The first ionization potential is 5.86 eV for terbium (Tb), 5.94 eV for dysprosium (Dy), 6.02 eV for holmium (Ho) and 6.11 eV for erbium (Er).